DFT results

* Sr2Ca(BO3)2 (R-3m): DFT-r2SCAN magnitude of C$_Q$(Ca) 3.64 MHz, highest zero-field quadrupole resonance frequency of the Ca nuclei 0.779 MHz, zz component of the B electric-field-gradient tensor in its principal axis system 2.77 ×10²¹ V/m², η$_Q$(B) 0.00, magnitude of C$_Q$(B) 2.72 MHz, highest zero-field quadrupole resonance frequency of the B nuclei 1.36 MHz
* hexagonal Sc$_2$Sn (P6$_3$/mmc, #194): DFT-r2SCAN modulus of elasticity in shear 42 GPa, E-modulus 106 GPa
* scheelite-type scandium orthovanadate, +1.5% biaxial strain in the (001) plane: DFT-r2SCAN lowest Γ-point phonon frequency excluding acoustic modes (imaginary reported as negative) 185.0 cm-1, mean clamped-ion dielectric constant 5.533, long-wavelength index of refraction (isotropic average) 2.352, birefringence Δn (n$_e$ − n$_o$) -0.158
* niobium gallium carbide MAX phase: DFT-r2SCAN volume per atom 14 Å³ per atom
* rhombohedral Fe$_3$Ir (R$\bar{3}$m, #166): DFT-r2SCAN CIE 1976 lightness 80, a* coordinate in CIELAB color space 2, CIE b* 4, C* 5
* orthorhombic CaGaO(BO$_3$) (Ccc2, #37): DFT-r2SCAN spontaneous polarization 10.2 μC/cm², barrier height for polarisation switching, upper bound 3.8 meV per atom, upper bound on the polar well depth 3.8 meV per atom, upper limit on the intrinsic ferroelectric switching field E$_{sw}$ 6.9 MV/cm, excess energy of the non-polar reference phase over the polar crystal 3.8 meV per atom
* tetragonal FrRbK$_2$OCl$_2$ (I4mm, #107): DFT-PBEsol (remark: doubtful) mean clamped-ion dielectric constant 2.833, long-wavelength index of refraction (isotropic average) 1.683
* D022 NbAl3 (I4/mmm): BEEF-vdW, with its ensemble's spread ΔE$_f$ -0.4 eV/atom
* hexagonal SrCoOSe (P6$_3$mc, #186), at 600 K: DFT-r2SCAN wavenumber below which modes carry 50% of the heat in a polycrystal with 100 nm grains 76 cm-1, wavenumber below which modes carry 90% of the heat in a polycrystal with 100 nm grains 146 cm-1
* orthorhombic In$_3$Ga$_3$Al$_2$N$_8$ (C222, #21), Cd$_\text{Al}$, 1 in 4: DFT-r2SCAN cell length a 9.410 Å, unit-cell parameter b 9.391 Å, c 4.675 Å, ⟨d$_{NN}$⟩ (dopant site, 4-fold coordination) 2.222 Å, relative variation of the volume per atom 2.693 %
* orthorhombic CrPtB (Cmcm, #63): DFT-r2SCAN ΔE$_f$ -0.3 eV/atom
* trigonal Mg$_2$Ni$_{12}$P$_7$ (P$\bar{3}$, #147): DFT-r2SCAN first-neighbor distance r(Ni–P) 2.19 Å, first-neighbor distance r(Mg–P) 2.77 Å
* trigonal Hg$_3$Zn$_5$S$_5$Se$_3$ (P3m1, #156): Stillinger-Weber (force field) Hill shear modulus 26.63 GPa, VRH Young's modulus 71.51 GPa, c$_{11}$ 108.9 GPa, c$_{12}$ 56.95 GPa, c$_{13}$ 56.41 GPa, c$_{33}$ 125.4 GPa
* trigonal BaInPbH (P3m1, #156): r2SCAN+rVV10 CBM effective mass 0.04 m₀
* orthorhombic Rb$_2$CuTaSe$_4$ (Fddd, #70): r2SCAN+rVV10 K/G 2.27, longitudinal elastic wave velocity (v$_l$) 2.61 km s⁻¹, transverse sound velocity 1.37 km s⁻¹, average sound velocity 1.54 km s⁻¹, Debye characteristic temperature 147 K, κ$_L$,min 0.31 W m-1 K-1
* tetragonal LaMnCuGe$_2$ (I$\bar{4}$m2, #119): DFT-r2SCAN (remark: metallic, and in good metals electrons carry most of the heat) K/G 1.58, longitudinal elastic wave velocity (v$_l$) 4.89 km s⁻¹, transverse sound velocity 2.86 km s⁻¹, average sound velocity 3.17 km s⁻¹, Debye characteristic temperature 355 K, κ$_L$,min 0.83 W m-1 K-1
* Hf3CN2 (Immm): DFT-PBEsol bulk modulus 272 GPa
* tetragonal MgF$_2$(100)/cubic La$_2$Hf$_2$O$_7$(110) stack: r2SCAN+rVV10 with HSE06 band edges hole barrier from MgF$_2$ into La$_2$Hf$_2$O$_7$ -3.80 eV, electron barrier from La$_2$Hf$_2$O$_7$ into MgF$_2$ -0.0743 eV
* orthorhombic MgInSn$_2$Se$_5$ (Cmc2$_1$, #36): DFT-HSE06 theoretical bandgap 0.0 eV
* TaPt3 (P21/m): DFT-r2SCAN volume per atom 16 Å³ per atom [lab value: volume = 15.35 Å³/atom (diffraction)]
* orthorhombic Mg$_2$InVN$_4$ (Pmn2$_1$, #31), p-type transport: HSE06 + spin-orbit coupling Seebeck coefficient S at T = 600 K and doping concentration 1e+18 cm⁻³ 742 uV/K, Seebeck coefficient S at T = 600 K and doping concentration 1e+19 cm⁻³ 544 uV/K, Seebeck coefficient S at T = 600 K and doping concentration 1e+20 cm⁻³ 348 uV/K, Seebeck coefficient S at T = 600 K and doping concentration 1e+21 cm⁻³ 167 uV/K
* monoclinic Ta$_4$CSe$_5$ (C2/m, #12): DFT-r2SCAN unscreened Drude plasma frequency ħω_p 2.58 eV, lowest principal unscreened plasma frequency 1.15 eV, first (lowest) plasmon energy 21.48 eV, opaque-surface solar absorptance α$_{sol}$ 56 %, light transmittance τ$_v$ of a 10 nm layer 33 %, spectral extent of optical hyperbolicity 0.46 eV
* PtAu2In (P4/mmm): DFT-r2SCAN volume per atom 18 Å³ per atom
* cubic HoZn (Pm$\bar{3}$m, #221): DFT-r2SCAN ħω_p 4.5 eV, root-mean-square Fermi velocity 0.42 ×10⁶ m/s, total density of states at E$_F$ (spin up + spin down) 1.00 per eV per atom, electron-phonon interaction constant λ$_{el}$-ph 0.64, transport e-ph coupling strength (λ$_{tr}$) 0.83, phonon energy at which the cumulative transport electron-phonon coupling reaches half its total 14 meV
* rhombohedral ZrS$_2$ (zirconium disulphide) (R$\bar{3}$m, #166), +1% biaxial strain in the (0001) plane: rVV10 E$_{strain}$ 2.155 meV per atom, direction-averaged in-plane stress σ$_{ip}$ (positive for tension) 1.464 GPa
* tetragonal Sr$_2$ScPt$_7$P$_3$ (I$\bar{4}$m2, #119): DFT-r2SCAN ρλ product along the least favorable axis 113 ×10⁻¹⁶ Ω m²
* monoclinic SrMn$_2$PtTe$_6$ (C2/m, #12): DFT-r2SCAN theoretical bandgap 0.0 eV
* orthorhombic La$_6$Cd$_3$In (Pmm2, #25): DFT-HSE06 ΔE$_f$ -0.3 eV/atom
* triclinic LiBeBO$_3$ (P$\bar{1}$, #2), free carriers (electrons): r2SCAN + spin-orbit coupling maximum power factor per unit relaxation time (PF/τ) for Seebeck magnitudes ≥ 100 μV/K at 600 K 9.7 ×10¹⁰ W/(m K² s)
* MgPt2Zn6 (C2/m): DFT-r2SCAN density of states at the Fermi energy 0.22 per eV per atom
* tetragonal Ta$_3$Au$_2$ (I4/mmm, #139): EAM (force field) (remark: doubtful: it relaxed to a cell whose proportions differ from the given one's by over 8%) lowest Γ-point phonon frequency excluding acoustic modes (imaginary reported as negative) 69.44 cm-1
* a-Ge–As–Sb–Te (10 at.% Ge, 15 at.% As, 10 at.% Sb and 65 at.% Te): a learned potential dens. 5.547 g/cm3, number density (ρ$_N$) 29.402 atoms/nm³, ⟨r⟩ 2.734